Computed values

Compound	Symmetry	System	measured	Method	Remark	Result
InGaSeS	P-3m1	temperature: 600 K	-	r2SCAN+rVV10	-	median group velocity of heat-carrying phonons along the direction of lowest thermal conductivity 1.2 km s⁻¹; median heat-carrier lifetime in the least thermally conductive direction 42 ps
CrS2	Fmm2	-	-	PBEsol+DMFT	-	long-time d-shell moment in the paramagnet (maximum over sites) 0.056 μ_B; largest instantaneous d-shell moment m_inst 1.918 μ_B
Ag2Ta4O11	R-3c	start: r²SCAN	band gap 3.9 eV (powder)	GW (G0W0 from r2SCAN)	-	calculated E_gap 4.30 eV
a-SiAlOxNy (Si:Al = 69:31, O:N = 76:24)	-	-	-	HSE06	a learned potential made the glass	calculated electronic gap counting tail states 4.818 eV
CaSc2S4	Pnma	-	-	r2SCAN	-	electron Fröhlich coupling constant 1.52; electron polaron binding energy Ep 67 meV; electron polaron mass 0.93 m0; Fröhlich polaron coupling constant for holes 1.71; hole-polaron binding energy Eb 77 meV; polaron-renormalized hole effective mass 1.3 m0
RhIr(BO3)2	R-3	-	-	r2SCAN	-	spin-orbit-corrected cohesive energy E_coh 5.80 eV/atom
Ba2HfS2Se2	I4/mmm	-	-	rVV10+SOC	-	hole conductivity effective mass (directional harmonic mean) 0.454 m0; Voigt–Reuss–Hill shear modulus 28.66 GPa; polycrystalline Young's modulus (Hill) 73.55 GPa; elastic stiffness constant C11 119.9 GPa; elastic stiffness constant C12 31.36 GPa
K2NaSnAs2	Ibam	-	-	r2SCAN+rVV10	-	Fermi-level DOS projected onto Sn 5s orbitals (per eV per Sn atom) 0.37; Fermi-level DOS projected onto Sn 5p orbitals (per eV per Sn atom) 0.062; Fermi-level DOS projected onto As 4s orbitals (per eV per As atom) 0.017; Fermi-level DOS projected onto As 4p orbitals (per eV per As atom) 0.40
Sr2AgIn3	Cm	-	-	r2SCAN	-	interband imaginary permittivity ε″ at 0.5 eV 27; interband imaginary permittivity ε″ at 0.75 eV 33; interband imaginary permittivity ε″ at 1 eV 27; interband imaginary permittivity ε″ at 1.25 eV 23; interband imaginary permittivity ε″ at 1.5 eV 25; interband imaginary permittivity ε″ at 2 eV 23
C12H12Br2N8	C2/c	-	-	r2SCAN+rVV10 shifted to the HSE06 gap	-	static refractive index n(0) 1.78; optical permittivity ε_opt 3.17; n(589 nm) 1.83; static electronic birefringence 0.292; birefringence at 589 nm 0.335; Abbe number 22
GeSe	R-3m	-	-	r2SCAN+rVV10	-	average on-site IFC (Ge) 101 N/m; average on-site IFC (Se) 100 N/m
FrK2CrO4	I-42m	-	-	r2SCAN+U	-	E_hull 19 meV atom⁻¹; crystal density 4.29 g/cc; DFT+SOC formation energy -1.944 eV/atom
Pb2SnS2Te	P3m1	-	-	PET-MAD-S 1.6 (machine-learned potential)	-	bulk modulus B0 49 GPa
FeNi3	Cmmm	-	-	r2SCAN	-	ε′(633 nm) -11; imaginary part of the relative permittivity at 633 nm 25
rhombohedral LaAlO3	R-3c	-	band gap 5.6 eV (single crystal, optical measurement)	HSE06	-	calculated smallest direct band-gap energy Eg,dir 5.37 eV
BaScTe3	Pnma	-	-	r2SCAN+rVV10	-	magnitude of CQ(Sc) 7.33 MHz; highest pure quadrupole resonance frequency of scandium 1.51 MHz
Hg2SbF5	P1	-	-	r2SCAN+rVV10 shifted to the HSE06 gap	-	static refractive index n(0) 2.04; optical permittivity ε_opt 4.18; n(589 nm) 2.19; static electronic birefringence 0.620; birefringence at 589 nm 0.860; lowest photon energy with direct absorption coefficient α_dir ≥ 1 μm⁻¹ 3.15 eV
Fe0.56Ni0.2Nb0.16Co0.08 metallic glass	-	-	-	r2SCAN	a learned potential made the glass	mass per unit volume 8.241 g/cc; mean coordination number ⟨r⟩ 12.645; mean bond length ⟨d⟩ 2.630 Å; formation energy relative to the pure elements 0.085 eV/atom
Ca3Fe2Zr2SiO12	I41/acd	(001) surface	-	r2SCAN	-	γ_surf 1.60 J m⁻²
C16H16N2O10Zn	P1	holes	-	r2SCAN+SOC	The holes are so heavy that they may hop rather than move in bands, which the calculation assumes	S (900 K, doping 1e+18 cm⁻³) 837 uV/K; S (900 K, doping 1e+19 cm⁻³) 639 uV/K; S (900 K, doping 1e+20 cm⁻³) 440 uV/K; S (900 K, doping 1e+21 cm⁻³) 242 uV/K
LaPt2In7	I4/mmm	(103) surface, outermost layer half a layer of La, subsurface In	-	r2SCAN	-	γ_surf 0.93 J m⁻²
cubic niobium(110)/tetragonal CuBS2(101)	-	-	-	r2SCAN+rVV10	this method failed a lab check: work of separation	W_sep 2.72 J m⁻²
YCu8Ag3	R3m	-	-	r2SCAN	-	unscreened plasma energy of the conduction electrons 3.90 eV; minimum unscreened plasma energy over polarizations 3.73 eV; negative of the ratio of the real to the imaginary part of the permittivity at 633 nm 0.75; solar absorptance of an opaque sample 30 %; daylight transmission at 10 nm thickness 31 %; hyperbolic window width 0.00 eV
BaNiCuSi	P-3m1	-	-	r2SCAN	-	CIE 1976 lightness 77; a* (CIELAB colour) 1; CIELAB b* 12; metric chroma C*ab 12
LaMn2Al10	Cmcm	-	-	r2SCAN	-	maximum local spin magnetic moment μ_spin within a sphere 2.64 μ_B; relative energy of the lowest-lying non-altermagnetic spin structure (lowest altermagnet taken as zero) -49 meV per magnetic atom
VCl3	R-3	-	-	r2SCAN+U+rVV10	-	V spin magnetic moment ms 1.75 μ_B
Ta2CoRhGe2	Pm	-	-	r2SCAN	-	minimum tantalum–cobalt bond distance d_min 2.42 Å; minimum cobalt–germanium bond distance d_min 2.43 Å; minimum tantalum–rhodium bond distance d_min 2.52 Å
C15 CaNi2	Fd-3m	-	-	r2SCAN	the magnetic order is undecided	magnetic moment per atom 0.13 Bohr magnetons per atom
CuZnGaSe3	Cc	-	-	PET-OMat-S (machine-learned potential)	-	Voigt–Reuss–Hill shear modulus 27.15 GPa; polycrystalline Young's modulus (Hill) 70.45 GPa; ω_max(Γ) of the simulation cell 244.9 cm-1; energy difference ΔE with respect to the Cm arrangement having 71% dissimilar-atom pairs -0.031 meV atom⁻¹; Poisson's ratio (Voigt–Reuss–Hill average) 0.298; polycrystalline P-wave velocity 4.238 km s⁻¹
IrRuNi4Al6	I4mm	-	-	PET-OMat-S (machine-learned potential)	-	Voigt–Reuss–Hill shear modulus 76.48 GPa; polycrystalline Young's modulus (Hill) 200.2 GPa; elastic stiffness constant C11 297.0 GPa; elastic stiffness constant C12 72.33 GPa; elastic stiffness constant C13 154.7 GPa; elastic stiffness constant C33 215.9 GPa
Pd4Ag3Bi2	P-3m1	-	-	r2SCAN	-	calculated Eg (with SOC) 0.00 eV
Y2Pd2Cu3	C2/m	-	-	r2SCAN	-	rigidity modulus 34.7 GPa; Young modulus 94.1 GPa; Poisson's ratio 0.36; crystal density 7.88 g/cc; bulk modulus 108 GPa; elastic anisotropy (universal index) 0.65